{"compound": "In2Te", "space_group": "I4/mmm", "method": "r2SCAN+rVV10", "net magnetization [μB/atom]": 0.00}
{"compound": "Ba3Hg3Si2O8", "space_group": "C2/m", "method": "r2SCAN+rVV10", "net magnetization [μB/atom]": 0.00}
{"compound": "strontium bromide (SrBr2)", "space_group": "Pnma", "method": "r2SCAN+rVV10", "net magnetization [μB/atom]": 0.00}
{"compound": "MgTiCo2", "space_group": "Fm-3m", "method": "DFT (PBE)", "net magnetization [μB/atom]": 0.00}
{"compound": "RhPt3Zn4", "space_group": "P4/mmm", "method": "DFT (r2SCAN)", "net magnetization [μB/atom]": 0.00}
{"compound": "Li3In2Pb", "space_group": "P-3m1", "method": "DFT (r2SCAN)", "net magnetization [μB/atom]": 0.00}
{"compound": "Na11Hg2Cd2", "space_group": "P-3m1", "method": "DFT (r2SCAN)", "net magnetization [μB/atom]": 0.00}
{"compound": "KAu2P", "space_group": "P4/nmm", "method": "r2SCAN+rVV10", "net magnetization [μB/atom]": 0.00}
{"compound": "K2ZnSb4", "space_group": "I-42d", "method": "r2SCAN+rVV10", "net magnetization [μB/atom]": 0.00}
{"compound": "CsPb2Nb3O10", "space_group": "Pmc21", "method": "DFT (r2SCAN)", "net magnetization [μB/atom]": 0.00}
{"compound": "yttrium metaphosphate (YP3O9)", "space_group": "Cc", "method": "r2SCAN0", "net magnetization [μB/atom]": 0.00}
{"compound": "CsPb2IBr4", "space_group": "I4/mcm", "method": "r2SCAN+rVV10", "net magnetization [μB/atom]": 0.00}
{"compound": "UAsTe", "space_group": "I4/mmm", "method": "DFT (r2SCAN)", "net magnetization [μB/atom]": 0.00, "experiment": "saturation moment per atom = 0.43 μB (magnetization)"}
{"compound": "CaTe3", "space_group": "P-3m1", "method": "r2SCAN+rVV10", "net magnetization [μB/atom]": 0.00}
{"compound": "ScMo2B4", "space_group": "Immm", "method": "DFT (r2SCAN)", "net magnetization [μB/atom]": 0.00}
{"compound": "Ge2ICl3", "space_group": "Cm", "method": "r2SCAN+rVV10", "net magnetization [μB/atom]": 0.00}